DFT results

r2SCAN predicts that a random solid solution of Ti0.75Nb2.25Se4 (space group P6_3/m) has an average magnitude of the local Nb spin moment (atomic spheres) of 0.09 μB and an average magnitude of the local Ti spin moment (atomic spheres) of 0.55 μB. r2SCAN predicts that tetragonal CrRu4Ta5 (space group P4/mmm) has a magnetization of 0.039 T and a spin polarisation at the Fermi level of -25 %. r2SCAN predicts that ZrIrSb (space group F-43m) has a formation energy relative to the convex hull of 0.0 meV per atom, a cohesive energy of 6.23 eV per atom, a density ρ of 10.61 g/cm³ and a formation enthalpy with spin-orbit coupling of -1.095 eV per atom. r²SCAN, by a search for non-collinear orders predicts that cubic La2O7Re2 (space group Fd-3m) has a net magnetic moment (non-collinear calculation) of 0.00 μB per formula unit. HSE06 predicts that monoclinic CuP3Si2 (space group Cc) has a calculated smallest direct band-gap energy Eg,dir of 0.97 eV. PBEsol gives ScNi (space group R-3m) a C33 of 188.3 GPa, a C44 of 49.00 GPa, a Poisson's ratio from the Hill-averaged bulk and shear moduli of 0.316, a longitudinal wave velocity of the polycrystalline aggregate of 5.748 km/s, a polycrystalline shear wave velocity of 2.984 km/s and a θD from elastic constants of 401.1 K. DD-RSH-CAM predicts that a chromium substitutional on titanium (Cr_Ti) in trigonal CaO6TeTi (space group P312) has a charge-state transition level (+1/0) referenced to the VBM of 0.97 eV, a charge-state transition level (+1/0) under the CBM of 5.04 eV, a charge-state transition level (0/−1) referenced to the VBM of 2.59 eV, a charge-state transition level (0/−1) under the CBM of 3.42 eV, a charge-state transition level (−1/−2) referenced to the VBM of 5.17 eV and a charge-state transition level (−1/−2) under the CBM of 0.84 eV. r2SCAN predicts that Y3PdAu2In3 (space group P-62m) has a N(EF) including spin-orbit coupling of 0.45 per eV per atom. r²SCAN+rVV10 gives tetragonal Ba2Bi3Pd4Sr (space group P-4m2) a calculated energy band gap of 0.0 eV. r2SCAN predicts that tetragonal Cu4Ge3La2Si (space group P-4m2) has a L* (CIELAB colour) of 76, a CIELAB a* of 0.00, a CIELAB b* of 0.00 and a CIELAB chroma of 0.00. r²SCAN+rVV10 predicts that tetragonal AuPd2Y (space group P4/mmm) has a B0 of 143 GPa. r2SCAN gives La3Au4Si2 (space group C2/m) a n(La 5d) per atom summed over filled states of 2.1, a La 5d-band center vs. EF (occupied states) of -2.81 eV, a n(La 4f) per atom summed over filled states of 0.2, a La 4f-band center vs. EF (occupied states) of -2.04 eV, a n(Au 5d) per atom summed over filled states of 9.5 and an Au 5d-band center vs. EF (occupied states) of -5.10 eV. HSE06 predicts that stannite Cu2CdSnS4 (space group I-42m) (-0.5% uniaxial strain along [110]) has a cell parameter a of 5.603 angstrom, a unit-cell parameter c of 10.95 angstrom, a density ρ of 4.700 g/cm³, a mean nearest-neighbour distance of 2.376 angstrom, a d_min(Sn–first shell) of 2.415 angstrom and a d_max from Sn to its first coordination shell of 2.416 angstrom. Measurements on unstrained Cu2CdSnS4 (I-42m) find a = 5.586 Å (298 K). Measurements on unstrained Cu2CdSnS4 (tetragonal, I-42m) find a density of 4.77 g/cm³ (X-ray density). r2SCAN gives Ra2TlTaO6 (space group Fm-3m) a cell parameter a of 8.517 angstrom, a density ρ of 10.04 g/cm³ and a mean nearest-neighbour distance of 2.224 angstrom. r2SCAN gives Fe3Se4 (space group C2/m) a G-modulus of 15.4 GPa, a Young modulus of 39.0 GPa, a Poisson coefficient of 0.27, a density ρ of 5.58 g/cm³, a hydrostatic bulk modulus of 18.6 GPa and an A^U of 7.1. When Fe3Se4 (C2/m) is measured, the density is 6.52 g/cm³ (monoclinic, pseudo NiAs type, powder, 293 K, X-ray density from cell, neutron diffraction). AFQMC on cohesion (with the RPA's size correction) predicts that 4H-CSi has an auxiliary-field QMC cohesive energy E_coh of 6.47 eV per atom and a correlation share of E_coh of 31 %. Measurements on CSi (zinc blende, F-43m) find a cohesive energy of 1185 kJ/mol. r2SCAN gives YAg5Al7 (space group Imm2) a L* (CIELAB colour) of 83, a CIELAB a* of 1, a CIELAB b* of -2 and a CIELAB chroma of 2. r2SCAN predicts that LaMgIr2Ga2 (space group P-3m1) has an average volume of lanthanum atoms by Bader partitioning of 21.9 Å³, an average volume of magnesium atoms by Bader partitioning of 5.4 Å³, an average volume of iridium atoms by Bader partitioning of 27.8 Å³ and an average volume of gallium atoms by Bader partitioning of 15.7 Å³. HSE06 gives Cs2SeCl6 (space group Fm-3m) an optical dielectric constant of 3.37, a RI of 1.84, a birefringence magnitude of 0.000, a R (below Eg) of 0.087 and an electronic polarizability volume of 28.0 Å³ per formula unit. r²SCAN+rVV10 predicts that C11H18EuI2N4O3 (space group P-1) has an enthalpy of formation of -0.4 eV per atom. r2SCAN gives C15 Al2Ca (space group Fd-3m) a volume of 21 Å³ per atom. When it is measured, the volume is 21.49 Å³/atom (diffraction). r²SCAN+rVV10 with HSE06 band edges gives 1L-BiOBr on an Ag(100) electrode (remark: this method failed a lab check: a barrier's change between two contacts, against spectra) a p-type barrier height of 3.586 eV. r²SCAN+rVV10 predicts that amorphous Si22Se78 (remark: a learned potential made the glass) has a harmonic heat capacity at 500 K of 0.355 J/(g K) and a harmonic heat capacity at 600 K of 0.359 J/(g K). r²SCAN+rVV10 gives triclinic C20H10F2N2O2 (space group P-1) an electron band mass of 4.00 mₑ.